Computed values

r²SCAN gives TaWSe4 (space group P-6m2) a least plasma energy over polarisations of 0.74 eV, a ratio of the second-greatest to the greatest of the three principal plasma energies of 1, a share of sunlight that a flat surface absorbs of 67 %, a transmittance of daylight through a film 10 nm thick of 52 %, a plasmonic quality −ε1/ε2 at 633 nm of 0.00 and a reflectance at 633 nm of 31 %.

r2SCAN+rVV10 with HSE06 band edges predicts that a Si monovacancy (V_Si) in Sr3SiO (space group Pnma) (remark: further charges may be stable) has a transition level above valence band (+2/+1) of 0.69 eV, a transition level below conduction band (+2/+1) of 0.02 eV, a transition level above valence band (+1/0) of 0.70 eV and a transition level below conduction band (+1/0) of 0.01 eV.

r2SCAN with spin–orbit coupling predicts that mobile electrons in ordered Hg0.5Zn0.5Se (space group Pmn21) (remark: The undoped crystal's own electrons and holes change the coefficient by 10 μV/K or more up to 10¹⁸ per cm³ at 600 K and up to 10¹⁸ at 900 K, and the second set's often at heavier doping and lower temperature too. Those values hang on the gap, and on giving electrons and holes the same relaxation time. r2SCAN usually makes a gap too narrow) has a Seebeck coefficient at 900 K (doping 1e+18 per cm³) of -162 μV/K and a Seebeck coefficient at 900 K (doping 1e+19 per cm³) of -130 μV/K.

r2SCAN with HSE06 band edges gives a N substitutional on O (N_O) in monazite-type bismuth phosphate (4e site at (0.35, 0.6, 0.04), most favorable growth conditions for the defect) a formation energy with Fermi level at valence band top (charge +3) of -1.04 eV, a formation energy with Fermi level at valence band top (charge +2) of -0.23 eV, a formation energy with Fermi level at valence band top (charge +1) of 1.09 eV, a formation energy with Fermi level at valence band top (charge 0) of 2.60 eV and a formation energy with Fermi level at valence band top (charge -1) of 4.32 eV.

PBEsol predicts that Bi2Pt (space group Fm-3m) has a Poisson's ratio (Hill average) of 0.367, a longitudinal speed of sound in a polycrystal of 3.208 km/s, a transverse speed of sound in a polycrystal of 1.469 km/s and an elastic Debye temperature of 166.8 K. Measurements on Bi2Pt (cubic beta phase, Pa-3) find a Debye temperature of 199 K (single crystal, calorimetric, relaxation calorimetry).

r2SCAN+U gives ZnCrP2O7 (space group P21/c) a largest spin moment within a sphere of 3.12 μB and a best other order less best altermagnet of -1.1 meV per magnetic atom.

PBEsol gives Ir3Sn2Pb (space group R32) a bulk modulus of 163 GPa.

r2SCAN+U gives Sr3Mn2UO9 (space group P-3m1) a sizes of spin moments (with spin-orbit coupling, Mn) of 3.47 μB, a sizes of spin moments (with spin-orbit coupling, U) of 0.15 μB and a net spin moment (with spin-orbit coupling) of 7.98 μB per formula unit.

r²SCAN gives PbZr(BO3)2 (space group R-3c) a quadrupole coupling size (O) of 3.16 MHz and a highest NQR line (O) of 0.841 MHz.

r²SCAN gives Mg14ZnSb (space group P-6m2) a mean Bader basin volume (Mg) of 12.7 Å³, a mean Bader basin volume (Zn) of 44.1 Å³ and a mean Bader basin volume (Sb) of 50.9 Å³.

r²SCAN predicts that Ba3Ca2Si2N6 (space group C2/c) has an energy of formation of -1.23 eV per atom.

r2SCAN+rVV10 gives NaAc2USe6 (space group R3) a sizes of spin moments (with spin-orbit coupling, U) of 1.19 μB.